At the PET-MAD-S 1.6 (machine-learned potential) level, rhombohedral NaNCO (space group R3m) (biaxially strained by +0.5% in the (0001) plane) shows a volume of 14.0 A^3/atom. When unstrained NaNCO (R3m) is measured, the volume is 13.93 Å³/atom (diffraction).

At the r²SCAN+rVV10 level, trigonal Eu2OI2 (space group P-3m1) shows a volume of 28.8 A^3/atom.

At the vdW-DF-cx level, trigonal MgB2F8 (space group P-3m1) shows a volume of 12.2 A^3/atom.

According to BEEF-vdW, hexagonal CuYbSb (space group P6_3/mmc) has a volume of 23.3 A^3/atom.

According to optB86b-vdW, monoclinic TiAgOF3 (space group Pc) has a volume of 13.4 A^3/atom.

At the LDA level, zincblende GaSb (at 2 GPa) shows a volume of 27.2 A^3/atom.

At the AIREBO (force field) level, diamond (C) (biaxially strained by -1% in the (001) plane) shows a volume of 5.5 A^3/atom. Experiment gives unstrained C (Fd-3m) a volume of 5.67 Å³/atom (323 K, diffraction).

According to SevenNet-0 (machine-learned potential), corundum V2O3 (space group R-3c) (biaxially strained by -0.75% in the (0001) plane) (remark: doubtful: it relaxed to a cell whose proportions differ from the given one's by over 8%) has a volume of 10.7 A^3/atom. As measured, unstrained V2O3 (R-3c) has a volume of 9.86 Å³/atom (diffraction).

At the PBEsol level, NaBr (space group Cmcm) shows a volume of 27.5 A^3/atom. In experiments on NaBr (Fm-3m), the volume is 26.65 Å³/atom (305 K, diffraction).

At the PBE level, Co3GaSnS2 (space group R-3m) shows a volume of 14.9 A^3/atom.

At the r2SCAN level, hexagonal InSrON (space group P6_3mc) shows a volume of 16.8 A^3/atom.

According to PBEsol, rocksalt BaTe (space group Fm-3m) has a volume of 41.8 A^3/atom. As measured, it has a volume of 42.62 Å³/atom (diffraction).

According to r2SCAN, wurtzite InSb (NSP calculation) has a volume of 35.2 A^3/atom. As measured, InSb (F-43m) has a volume of 34.12 Å³/atom (diffraction).

According to r2SCAN, hexagonal NbHfN2 (space group P-6m2) has a volume of 11.1 A^3/atom.

According to PBEsol, Co2ZrSi2 (space group I4/mmm) (at 15 GPa) has a volume of 12.3 A^3/atom.

According to r2SCAN, orthorhombic CsIO3 (space group Pmn2_1) has a volume of 20.6 A^3/atom. In experiments on CsIO3 (R3m), the volume is 20.37 Å³/atom (296 K, diffraction).

At the r2SCAN level, ZrMoGe (space group P4/nmm) shows a volume of 17.7 A^3/atom.

According to PBE, tetragonal ZnBa2N2 (space group I4/mmm) has a volume of 22.9 A^3/atom. When it is measured, the volume is 22.51 Å³/atom (diffraction).

At the LDA level, tetragonal AgAl3 (space group P4/mmm) shows a volume of 15.8 A^3/atom.

At the r2SCAN level, hexagonal TaTlSe2 (space group P-6m2) shows a volume of 25.1 A^3/atom.

At the r2SCAN level, BaZnBiAs (space group I4/mmm) (no spin) shows a volume of 28.7 A^3/atom.

At the PBEsol level, γ-MoC (space group P-6m2) shows a volume of 10.2 A^3/atom.

According to AM05, sphalerite ZnSe (at 1.5 GPa) has a volume of 21.9 A^3/atom. When ZnSe (F-43m) at ambient pressure is measured, the volume is 22.76 Å³/atom (diffraction).

According to r2SCAN, hexagonal BeNaSb (space group P6_3/mmc) has a volume of 23.2 A^3/atom. Experiment gives BeNaSb (P63/mmc) a volume of 23.10 Å³/atom (diffraction).

At the MACE-MPA-0 (machine-learned potential) level, tetragonal AgCo2W (space group P4/mmm) shows a volume of 13.4 A^3/atom.

According to PBEsol, trigonal AlScYN3 (space group P3m1) has a volume of 11.2 A^3/atom.

According to r2SCAN, orthorhombic IrMgF7 (space group Imma) has a volume of 14.9 A^3/atom.

According to PET-OMAD-S (machine-learned potential), body-centered cubic Li (biaxially strained by -1.6% in the (001) plane) has a volume of 20.3 A^3/atom. As measured, unstrained Li (Im-3m) has a volume of 21.63 Å³/atom (293 K, diffraction).

According to r²SCAN+rVV10, LiSr2CuAs2 (space group Pmmn) has a volume of 22.7 A^3/atom.

At the PBEsol level, cubic NaSbF6 (space group Fm-3m) shows a volume of 18.4 A^3/atom. In the lab, it shows a volume of 17.13 Å³/atom (diffraction).

At the r2SCAN level, rhombohedral ReLi2O3 (space group R-3c) shows a volume of 8.8 A^3/atom. When ReLi2O3 (R3c) is measured, the volume is 8.79 Å³/atom (diffraction).

At the PBE level, orthorhombic CoMnGe shows a volume of 13.0 A^3/atom.